First-principles data

At the r2SCAN level, LiGaTiGeO6 [P1, #1] shows a bulk modulus B of 112 GPa. According to r2SCAN+rVV10, tetragonal TiAl3(101) on a layered LiNbO2(0001) substrate (remark: this method failed a lab check: work of separation) has a work per unit area to separate the interface into two free surfaces of 0.71 J m-2. According to r2SCAN+U, ZnCoTi(PO4)3 [R3c, #161] (absolute temperature 300 K) has an intragrain lattice thermal conductivity along a for a grain size of 100 nm of 1.7 W m-1 K-1, an intragranular κ_lat along the b axis (grain size 100 nm) of 1.7 W m-1 K-1 and a κL along c in a single 100 nm grain of 1.5 W m-1 K-1. At the r2SCAN with HSE06 band edges level, In(Cd) in barium cadmium tantalate [P-3m1, #164] (at the chemical potential limit most favorable to the defect) shows an energy of formation for net charge +1 with the electron chemical potential at the VBM of -3.35 eV and an energy of formation for net charge -1 with the electron chemical potential at the VBM of 6.64 eV. At the r2SCAN level, RbCrOsO6 [P312, #149] shows a mean atoms-in-molecules (AIM) basin volume for Rb of 27.0 Å³, a mean atoms-in-molecules (AIM) basin volume for Cr of 7.2 Å³, a mean atoms-in-molecules (AIM) basin volume for Os of 9.4 Å³ and a mean atoms-in-molecules (AIM) basin volume for O of 15.0 Å³. At the r2SCAN+U level, a substitutionally disordered alloy of V0.75Ge0.25O2 [Pmma, #51] shows an alloy formation energy relative to the end members of -1.3 meV atom⁻¹, an Ω (regular solution model) of -0.021 eV per shared site, a net spin magnetic moment per atom of 0.25 Bohr magnetons per atom, a crystal density of 5.04 g/cm3 and a volume expansion relative to Vegard's rule of -0.3 %. At the r2SCAN+rVV10 level, LaBrClF [R3m, #160] shows a ΔEf of -3.23 eV atom⁻¹. At the DD-RSH-CAM level, NaLi2InP2 [P-3m1, #164] shows a calculated band gap Eg of 1.08 eV. At the PBE0 level, Zn(Ga)–V(Ga) in IGZO [P2/m, #10] (ordered arrangement of the alloy atoms) (remark: Zn_Ga–v_Ga(-4) may not be converged; v_Ga can rearrange into a lower defect) shows a binding energy (energy released on pairing) for (Zn(Ga)-V(Ga))^4- formed from Zn(Ga)^1- + V(Ga)^3- of -1.21 eV. At the r2SCAN level, barium hexagallate [P6_3mc, #186] (remark: signs depend on the cell's orientation) shows an electronic term of the EO tensor element r33 of 0.06 pm/V, an electronic term of the EO tensor element r13 of -0.01 pm/V and an electronic term of the EO tensor element r51 of -0.01 pm/V. According to HSE06, BaSBr [Immm, #71] has a ΔEf of -2.04 eV atom⁻¹. At the r2SCAN level, Cu2MnSiS4 [I-42m] shows a spacing between the uppermost valence band and the next one of like spin of 0.00 eV. At the r2SCAN-L level, Ba2I3Br [P-3m1, #164] shows an orientationally averaged effective hole mass (harmonic average) of 0.838 m₀. According to r2SCAN, Ba3Sr3Be2O8 [P1, #1] has a ΔEf of -2.90 eV atom⁻¹. According to r2SCAN, the (111) CsCl-type LaHg surface [Pm-3m, #221] (outermost layer La, subsurface Hg) has a work function φ of 2.46 eV. At the HSE06 level, V(Rb) in Rb2Ag4S3 [C2/m, #12] (Wyckoff site 4i, x = 0.17, y = 0, z = 0.34) shows a (0/1-) charge transition level above the VBM of 0.03 eV and a (0/1-) charge transition level below the CBM of 0.91 eV. According to Boltzmann equation in PET-MAD, on a structure that the potential relaxed and DFT didn't, KNaAl4Ge2As2 [P-3m1, #164] (temperature: 300) has a Tr(κL)/3 at 300 K (BTE, ML interatomic potential) of 5.29 W m-1 K-1, a BTE-calculated κ_latt in the direction of easiest heat flow at 300 K (ML interatomic potential) of 7.09 W m-1 K-1, a lowest directional lattice thermal conductivity at 300 K from the Boltzmann transport equation with a machine-learning interatomic potential of 1.68 W m-1 K-1, a ratio of maximum to minimum directional lattice thermal conductivity at 300 K from the Boltzmann transport equation with a machine learning interatomic potential of 4.21, an average lattice thermal conductivity without isotope scattering at 300 K from the Boltzmann transport equation with a machine-learned interatomic potential of 5.37 W m-1 K-1 and an average phonon linewidth-to-frequency ratio at 300 K from the Boltzmann transport equation with a machine-learned interatomic potential of 1.58 %. According to r2SCAN, La2MgGa2 [P4/mbm, #127] has a closest Ga–Ga contact distance of 2.66 angstrom, a nearest-neighbour Mg–Ga distance of 3.03 angstrom and a nearest-neighbour La–Ga distance of 3.19 angstrom. In experiments on CoPt (P4/mmm), the ordered moment is 1.7 μB (for Co, on a powder). At the SOGGA level, L10 CoPt [P4/mmm, #123] (shear strain of +1.12% between the [100] and [001] directions) shows a near-Fermi-level density of states (DOS, window half-width ≈ 0.2 eV) of 1.083 states/eV per atom, a Fermi velocity averaged over the Fermi surface of 3.890 10⁵ m/s, a spin polarization near EF of -60.83 %, a largest local spin magnetic moment μ_spin of 1.799 Bohr magnetons, a strain energy of 0.797 meV atom⁻¹ and a shear stress σs of 1.800 GPa. According to r2SCAN, a-Mo72Ti16Nb12 (remark: a learned potential made the glass; some cells are partly ordered; this method failed its lab check) has a total thermal conductivity κ_tot at 100 K of 2.80 W m-1 K-1, a total thermal conductivity κ_tot at 150 K of 4.00 W m-1 K-1, a total thermal conductivity κ_tot at 200 K of 5.15 W m-1 K-1, a total thermal conductivity κ_tot at 250 K of 6.29 W m-1 K-1, a total thermal conductivity κ_tot at 400 K of 9.72 W m-1 K-1 and a total thermal conductivity κ_tot at 500 K of 12.1 W m-1 K-1. According to r2SCAN+rVV10, a neutral Al-on-Cu antisite in Ti4CuAl [P4/mmm] (24-atom cell, from the pure elements) (remark: doubtful: it includes the strain energy of another functional's geometry) has an energy of formation of -0.38 eV. According to r2SCAN, HfZr3Ru4 [R-3m, #166] has a bare intraband plasma frequency ħω_p of 4.51 eV, a position of the lowest plasmon resonance of 12.76 eV, a solar-weighted absorptance of an optically thick sample of 46 %, a daylight transmission at 10 nm thickness of 22 %, a hyperbolic spectral bandwidth Δ(ħω) of 0.00 eV and an average interband contribution to Im(ε) in the 800–2500 nm range of 29. At the r2SCAN level, MoNiPt6 [P4/mmm, #123] shows an EFG asymmetry (Mo) of 0.12, a Vzz(Ni) of -13.0 ×10²¹ V/m² and an EFG asymmetry (Ni) of 0.01. According to HISS, sodium aluminate [I-42d, #122] has a lowest Γ-point phonon frequency excluding acoustic modes (imaginary reported as negative) of 145.6 cm-1.